First-principles data

| compound | space group | case | theory | remark | result | experiment |
|---|---|---|---|---|---|---|
| L12 TiAl3 | Pm-3m | +1% uniaxial strain along [110] | vdW-DF3-opt1 | - | lowest Γ-point phonon frequency excluding acoustic modes (imaginary reported as negative) 250.7 1/cm | - |
| Au$_3$Ca$_2$Si | R$\bar{3}$m, #166 | - | HSE06 hybrid DFT | - | lowest Γ-point phonon frequency excluding acoustic modes (imaginary reported as negative) 30.55 1/cm | - |
| OsMn$_2$Si | F$\bar{4}$3m, #216 | - | HISS | not the ground state | lowest Γ-point phonon frequency excluding acoustic modes (imaginary reported as negative) 163.0 1/cm | - |
| alpha-PbO2-type SnO$_2$ | Pbcn, #60 | [010], [100] shear strain component = +3.6% | r2SCAN meta-GGA | - | lowest Γ-point phonon frequency excluding acoustic modes (imaginary reported as negative) 143.1 1/cm; ⟨ε$_∞$⟩ 4.217; long-wavelength index of refraction (isotropic average) 2.054 | unstrained SnO2 (P42/mnm): electronic permittivity 4.05 (average over crystal directions); unstrained SnO2 (rutile, P42/mnm): refractive index 2.006 |
| ZrS$_2$ | R$\bar{3}$m, #166 | - | rVV10 | - | lowest Γ-point phonon frequency excluding acoustic modes (imaginary reported as negative) 139.8 1/cm | - |
| Ag$_4$PdCa$_5$ | P4/mmm, #123 | - | PET-OMAD-S (machine-learned potential) | - | lowest Γ-point phonon frequency excluding acoustic modes (imaginary reported as negative) 39.17 1/cm | - |
| S | P3$_2$21, #154 | [1$\bar{1}$00], [11$\bar{2}$0] shear strain component = +3.6% | r2SCAN+D3(BJ) | - | lowest Γ-point phonon frequency excluding acoustic modes (imaginary reported as negative) 22.19 1/cm | - |
| GeNb$_3$C$_3$Sn | Pmm2, #25 | (001) in-plane biaxial strain of +0.5% | rVV10 | - | lowest Γ-point phonon frequency excluding acoustic modes (imaginary reported as negative) 36.25 1/cm | - |
| SnPb$_4$Te$_5$ | Immm, #71 | - | PET-OMAD-S (machine-learned potential) | - | lowest Γ-point phonon frequency excluding acoustic modes (imaginary reported as negative) 22.88 1/cm | - |
| TaLiNaCsS$_4$ | I$\bar{4}$, #82 | - | GGA-PBEsol | - | lowest Γ-point phonon frequency excluding acoustic modes (imaginary reported as negative) 53.38 1/cm; ⟨ε$_∞$⟩ 4.212; long-wavelength index of refraction (isotropic average) 2.052; Δn (n$_e$ − n$_o$) 0.047 | - |
| InSb$_3$P$_2$As$_2$ | Cm, #8 | - | GGA-PBEsol | - | lowest Γ-point phonon frequency excluding acoustic modes (imaginary reported as negative) -34.34 1/cm | - |
| InPt$_2$Mg | I4/mmm, #139 | (001) in-plane biaxial strain of +1.5% | HSE06 hybrid DFT | - | lowest Γ-point phonon frequency excluding acoustic modes (imaginary reported as negative) 71.21 1/cm | - |